Simulation summary

Within HSE06+BSE, Sc4Ba3O9 (R-3m) is found to have a lowest direct exciton binding energy of 0.550 eV and a RI at 589 nm (incl. excitons) of 2.170.

Within HSE06 + SOC, CuSrP (P63/mmc) is found to have a thermopower S (undoped, T = 300 K) of 229 uV/K, a thermopower S (undoped, T = 600 K) of 135 uV/K and a thermopower S (undoped, T = 900 K) of 99 uV/K.

Within HSE06+D3, FeGeO6H6 (P1) (remark: D3 may have made this false; in the model cell's axes, which needn't be the real crystal's) is found to have a second-order elastic constant C11 of 175 GPa, a second-order elastic constant C12 of 40.3 GPa, a second-order elastic constant C13 of 42.7 GPa, a second-order elastic constant C33 of 192 GPa, a second-order elastic constant C44 of 41.6 GPa and a second-order elastic constant C66 of 45.9 GPa.

Within HISS+SOC, AlInBaTe4(1 0 0) surface (P4/nbm) (slab thickness = 12.8 Å) is found to have a surface electron affinity of 3.9 eV.

Within DFT-r2SCAN, Al2ZnAu4 (Pbam) is found to have a R at λ = 450 nm of 66 %, a R at λ = 550 nm of 62 %, a R at λ = 633 nm of 62 % and a R at λ = 650 nm of 63 %.

Within r2SCAN+U shifted to the HSE06 gap, SnMnLaCaO6 (P1) is found to have a refractive index at 589 nm for light polarized at 46° to a of 2.10, a RI at 589 nm (41° from the c axis) of 2.17 and a refractive index at 589 nm in a direction 37° from the b axis of 2.18.

K4MnU3S12 (Im-3m) was studied in r2SCAN+rVV10, where its distance to the convex hull equals 83 meV per atom, its cohesive energy per atom equals 4.48 eV per atom, its ρ_calc equals 4.19 g/cc and its SOC-corrected formation energy equals -1.395 eV per atom.

Within DFT-r2SCAN, LiCuVO4 (Imma) is found to have a bulk elastic modulus of 103 GPa.

MnVTiN (I4mm) was studied in r2SCAN + SOC, where its magnetocrystalline anisotropy coefficient equals -0.75 MJ/m³, its magnetocrystalline anisotropy (MCA) equals -0.11 meV per magnetic atom and its spin-only saturation magnetization μ₀M_s equals 0.17 T.

Within B3PW91, the point defect Ga_Ge in germanium diiodide (GeI2) (P63mc) (on 1 of 8 sublattice sites) (remark: doubtful: the run may have ended in a false, metastable or unconverged electronic or spin state) is found to have a computed widest gap in the density of states around EF of 1.325 eV, a computed energy gap between occupied and unoccupied states of 0.000 eV, a total spin magnetic moment of the cell of 0.500 μB and a largest atomic spin magnetic moment of 0.160 μB. In the lab, undoped GeI2 (P-3m1) shows a band gap of 2.59 eV (optical measurement).

Within r2SCAN + SOC, holes in Ba2PdAs2O8 (C2/m) (remark: The holes are so heavy that they may hop rather than move in bands, which the calculation assumes) is found to have a S at carrier concentration 1e+18 cm⁻³ and T = 900 K of 798 uV/K, a S at carrier concentration 1e+19 cm⁻³ and T = 900 K of 599 uV/K, a S at carrier concentration 1e+20 cm⁻³ and T = 900 K of 400 uV/K and a S at carrier concentration 1e+21 cm⁻³ and T = 900 K of 197 uV/K.

Within r2SCAN+rVV10, Al3Sc(111)/rock salt-structured HfC(110) is found to have an equilibrium interfacial distance d0 of 2.08 Å.

AgAuCaBa (Amm2) was studied in PET-OMAD-S (machine-learned potential), where its bulk elastic modulus equals 34 GPa.

Within DFT-r2SCAN, Pd2Te (Pnma) is found to have a ρ_calc of 10.19 g/cc, an energy above the convex hull of competing phases of 102 meV per atom, a cohesive energy per atom of 3.73 eV per atom and a Fermi-level density of states of 0.54 per eV per atom.

ZrGeTe3Se (Cmc21) was studied in r2SCAN+rVV10 shifted to the HSE06 gap, where its computed onset–gap separation (E_onset − E_gap) equals 0.31 eV, its threshold energy for direct absorption of 10 per micrometer equals 1.66 eV, its direct-transition absorption coefficient α(589 nm) equals 19 per μm and its theoretical maximum power conversion efficiency of a 0.5 μm thick solar cell from direct absorption equals 23.9 %.

Y3K4SbSe8 (R-3m) was studied in r2SCAN+rVV10, where its constant-volume specific heat capacity at 298 K equals 0.328 J g⁻¹ K⁻¹.

Cd2Tl5Cl12 (C2/m) was studied in r2SCAN+rVV10, where its occupied Cl 3p band centre relative to EF equals -2.23 eV.

Within DFT-r2SCAN, ZnPt2Pd4 (C2/m) is found to have a Fermi-level density of states g(EF) in the presence of SOC of 1.07 per eV per atom.

Within DFT-r2SCAN, In3Ir (Pnma) (at T = 300 K) is found to have a 50% thermal conductivity accumulation frequency of 36 cm^-1 and a 90% thermal conductivity accumulation frequency of 96 cm^-1.

SrSi2 (R-3m) was studied in OFR2, where its V/N equals 24 Å³ per atom. When SrSi2 (P4332) is measured, the volume is 23.26 Å³/atom (diffraction).

Pt4La3As2 (C2/m) was studied in DFT-r2SCAN, where its bulk elastic modulus equals 113 GPa.

Within DFT-HSE06, HfTiO4 (I41md) (+2.4% uniaxial strain along [001]) is found to have a computed electronic band gap of 4.0 eV. As measured, HfTiO4 (orthorhombic, Pbcn) has an optical gap of 3.42 eV (nanostructure, nanocrystalline sputtered film, allowed indirect transition, optical transmission).

Holes in HgTlCl3 (Pnma) was studied in r2SCAN + SOC, where its S at carrier concentration 1e+18 cm⁻³ and T = 600 K equals 699 uV/K, its S at carrier concentration 1e+19 cm⁻³ and T = 600 K equals 501 uV/K, its S at carrier concentration 1e+20 cm⁻³ and T = 600 K equals 304 uV/K and its S at carrier concentration 1e+21 cm⁻³ and T = 600 K equals 119 uV/K.

a-Sn-Al-Si-In-O (cation ratio Sn:Al:Si:In = 44:30:14:12) was studied in r2SCAN+rVV10 (remark: a learned potential made the glass; this method failed its lab check; its conductivities tend to be low), where its κAF(600 K) equals 0.937 W/m·K.

Within DFT-HSE06, In3Hg2Ag3Te8 (P-4) is found to have a computed electronic band gap of 0.7 eV.

C8H16Cl2CuHg2N8 (P-1) was studied in r2SCAN+rVV10, where its Pugh's ratio B/G equals 2.76, its longitudinal sound velocity equals 2.71 km/s, its transverse sound velocity equals 1.34 km/s, its Debye sound velocity vD equals 1.50 km/s, its Debye temperature equals 197 K and its κL,min equals 0.58 W/m·K.

Al on Ga's site next to interstitial Be in wurtzite GaN (P63mc) was studied in DFT-HSE06, where its M_tot (q = +2) equals 0 μB.

C7H6CuN5 (P21) was studied in DFT-HSE06, where its computed single-layer band gap equals 3.01 eV.

C15H14ClN5O4 (C2/c) was studied in DFT-HSE06, where its computed electronic band gap equals 3.4 eV.

Mn4NbSc (R3m) was studied in r2SCAN + SOC, where its magnetocrystalline anisotropy coefficient equals -1.63 MJ/m³, its magnetocrystalline anisotropy (MCA) equals -0.24 meV per magnetic atom and its spin-only saturation magnetization μ₀M_s equals 0.53 T.

PaCo2O4 (Imma) was studied in r2SCAN+U, where its 300 K effective density of valence-band states NV equals 2.6e+20 cm⁻³, its energy separation to the next valence band of the same spin equals 0.03 eV and its energy offset to the valence-band maximum of the other spin channel equals 0.90 eV.

Within DFT-r2SCAN, KOH (P21/c) is found to have an absolute value of the nuclear quadrupole coupling constant of oxygen of 7.49 MHz, a highest nuclear quadrupole resonance frequency of oxygen of 2.25 MHz, a main component Vzz of the EFG tensor at H of 3.90 ×10²¹ V/m², an asymmetry parameter of the electric field gradient at H of 0.00, an absolute value of the nuclear quadrupole coupling constant of hydrogen of 0.270 MHz and a highest nuclear quadrupole resonance frequency of hydrogen of 0.202 MHz.